DFT results

At the r2SCAN level, RuCuF6 [P-31c] shows a volume per atom of 11.9 Å3/atom.
At the PBEsol level, YSc$_{2}$In$_{3}$N$_{6}$ [P3m1, trigonal] shows a volume per atom of 12.4 Å3/atom.
At the r2SCAN level, CdSbAs [P3m1, trigonal] shows a volume per atom of 25.0 Å3/atom.
According to r2SCAN+rVV10, VAg$_{2}$As$_{2}$ [C2/m, monoclinic] has a volume per atom of 16.6 Å3/atom.
According to r2SCAN, ScGaSi [Cmcm, orthorhombic] has a volume per atom of 17.5 Å3/atom.
According to r2SCAN, Ta$_{3}$B$_{2}$ [P4/mbm, tetragonal] (under biaxial strain of -1.5% in the (110) plane) has a volume per atom of 12.4 Å3/atom.
According to r2SCAN, Nb$_{3}$Co$_{4}$Ge$_{4}$ [Immm, orthorhombic] has a volume per atom of 13.8 Å3/atom.
According to r2SCAN, Sc$_{6}$As$_{5}$Se [C2/m, monoclinic] has a volume per atom of 20.5 Å3/atom.
According to r2SCAN+rVV10, Tl2MnSiSe4 [I-42m] has a volume per atom of 25.9 Å3/atom.
According to r2SCAN, ordered BeGe$_{0.5}$Si$_{0.5}$As$_{2}$ [I$\bar{4}$, tetragonal] has a volume per atom of 19.4 Å3/atom.
Measurements on BiVO2(SeO3)2 (P21/c) find a volume of 13.71 Å³/atom (293 K, diffraction). According to r2SCAN0, BiVO$_{2}$(SeO$_{3}$)$_{2}$ [P2$_{1}$/c, monoclinic] has a volume per atom of 13.6 Å3/atom.
According to r2SCAN+U, K$_{3}$Fe(PO$_{4}$)$_{2}$ [P$\bar{3}$m1, trigonal] has a volume per atom of 13.5 Å3/atom.